crystal, symmetry, functional, remark, bulk modulus [GPa], experiment
Co₄RhTi, "F4̄3m, no. 216", PBEsol, -, 227, -
ordered Sr₀.₅Ca₀.₅Cl, "R3̄m, no. 166", PET-MAD-S 1.6 (machine-learned potential), doubtful: it relaxed to a cell whose proportions differ from the given one's by over 8%, 25, -
Ta3PtN, Cmcm, r²SCAN, -, 278, -
ZrMn2, P63/mmc, r²SCAN, -, 85, "bulk modulus = 150 GPa (powder, high-pressure X-ray diffraction)"
InAl4N5, I-4, r²SCAN, -, 194, -
La₂CaGeN, "P4/mmm, no. 123", PET-MAD-S 1.6 (machine-learned potential), -, 74, -
KNO3, R3m, r²SCAN, -, 18, -
CoFeCaAs₂, "I4̄m2, no. 119", r²SCAN, -, 63, -
IrMnY, "Imma, no. 74", r²SCAN, -, 128, -
Al₅Rh₂Sr, "Immm, no. 71", r²SCAN, -, 76, -
RePr₃O₇, "Cmcm, no. 63", r²SCAN, -, 140, -
Fe₂Rb₃S₄, "Pnma, no. 62", r2SCAN+rVV10, -, 27, -
RuCo, "Pmma, no. 51", r²SCAN, -, 249, -
C6H9BrN2Se2, C2/c, MACE-MPA-0+D3(BJ) (machine-learned potential), -, 6, -
UGdLaO₆, "C2/m, no. 12", r²SCAN, -, 165, -
InHgCuTe₃, "Cm, no. 8", r²SCAN, -, 45, -
RhTaTi₂, "P4/mmm, no. 123", r²SCAN, -, 179, -
In₄NiCa, "Cmcm, no. 63", r²SCAN, -, 62, -
ZnNiTe, "F4̄3m, no. 216", PET-OMat-S (machine-learned potential), -, 90, -
Zn₂Ir₂CoFeTa₂, "P4̄m2, no. 115", r²SCAN, -, 207, -
zircon-type VErO₄, -, PBE, -, 133, "bulk modulus = 134 GPa (single crystal, single-crystal XRD in helium)"
Sr3In2P4, Pnnm, r²SCAN, -, 46, -
ThBa₂Te₄, "Pbam, no. 55", r2SCAN+rVV10, -, 33, -
V₄Cu₃AgO₁₂, "Im3̄, no. 204", r²SCAN, -, 242, -